Simulation summary

Ba$_8$Ni$_2$Rh in C2/m, no. 12 by r2SCAN+rVV10 => net spin moment 0.00 μB per atom
YGe$_2$ in P6/mmm, no. 191 by r2SCAN-L => atomic volume 21.7 Å³ per atom
MgAl2O4 spinel in Fd-3m, +1% uniaxial strain along [110] by DFT (LDA) => atomic volume 9.3 Å³ per atom [experiment: unstrained MgAl2O4 (Fd-3m): volume 9.42 Å³/atom (diffraction)]
Y$_4$SbPS$_2$ in P2/m, no. 10 by DFT (r2SCAN) => Y 4d partial density of states at the Fermi level per eV per Y atom 0.56, Sb 5s partial density of states at the Fermi level per eV per Sb atom 0.002, Sb 5p partial density of states at the Fermi level per eV per Sb atom 0.13, P 3p partial density of states at the Fermi level per eV per P atom 0.078, S 3p partial density of states at the Fermi level per eV per S atom 0.063
C$_{14}$H$_{22}$CoN$_4$O$_{10}$ in P$\bar{1}$, no. 2 by hybrid DFT (HSE06) => calculated minimum direct energy gap 4.46 eV
Co$_3$Cu$_5$ in R$\bar{3}$m, no. 166 by DFT (r2SCAN) (remark: the magnetic order is undecided) => net spin moment 0.69 μB per atom
4H-SiC, carbon–sulfur complex (C$_\text{i}$–S$_\text{C}$) by DFT (r2SCAN) (remark: S_C–C_i(0) has rearranged away from the named sites) => binding energy (> 0 is attractive) for S$_\text{C}^{+}$ + C$_\text{i}^{-}$ -> (S$_\text{C}$-C$_\text{i}$)$^{0}$ 2.39 eV
La$_2$Zn$_2$InGa in P3m1, no. 156 by DFT (r2SCAN) (remark: metallic, and in good metals electrons carry most of the heat) => bulk modulus divided by modulus of rigidity 1.51, speed of longitudinal sound waves 4.18 km s⁻¹, shear-wave speed c$_s$ 2.48 km s⁻¹, Debye-averaged speed of sound 2.75 km s⁻¹, Debye characteristic temperature 282 K, κ$_{ph}$,min 0.60 W m⁻¹ K⁻¹
SrAg$_2$SiSe$_2$S$_2$ in C2, no. 5 by r2SCAN shifted to the HSE06 gap => calculated optical absorption onset relative to E$_g$ 1.36 eV, absorption threshold for vertical transitions at α = 10 μm⁻¹ 3.37 eV, optical absorption coefficient for vertical transitions at a wavelength of 589 nm 0.12 per μm, ideal PCE at 0.5 μm absorber thickness (direct transitions only) 5.8 %
YScZn$_2$Sn$_2$ in P6$_3$/mmc, no. 194 by DFT (r2SCAN) => shear modulus 47.3 GPa, elastic modulus 117 GPa, lateral contraction ratio ν 0.23, volumetric mass density 6.34 g/cc, bulk modulus B 69.6 GPa, universal anisotropy 0.46
aluminum sodium phosphorus silicon oxide glass (Na/(Al+Na+P+Si) = 0.25, P/(Al+Na+P+Si) = 0.11, Si/(Al+Na+P+Si) = 0.1) by r2SCAN+rVV10 (remark: a learned potential made the glass) => k$_{min}$(300 K) in the Cahill-Pohl model 1.1 W m⁻¹ K⁻¹, Cahill–Pohl κ$_{min}$(T → ∞) 1.3 W m⁻¹ K⁻¹, longitudinal sound velocity 6.02 km s⁻¹, transverse acoustic velocity 3.44 km s⁻¹
NaCuPuCl$_6$ in P$\bar{3}$1c, no. 163 by r2SCAN+U+rVV10 => mean Bader effective charge Q$_B$ of Na 0.89 e, mean Bader effective charge Q$_B$ of Cu 0.74 e, mean Bader effective charge Q$_B$ of Pu 2.25 e, mean Bader effective charge Q$_B$ of Cl -0.65 e